At the LDA level, Al₂GaP₂Sb (#156) shows a volume of 22.4 Å³/atom.
According to GFN1-xTB (tight binding), β-SiC (at 6 GPa) has a volume of 11.0 Å³/atom. Experiment gives SiC (F-43m) at ambient pressure a volume of 10.35 Å³/atom (diffraction).
According to r2SCAN, L12-ordered CuPt₃ has a volume of 14.4 Å³/atom.
According to r2SCAN, MgTl₂S₂ (#164) has a volume of 25.7 Å³/atom.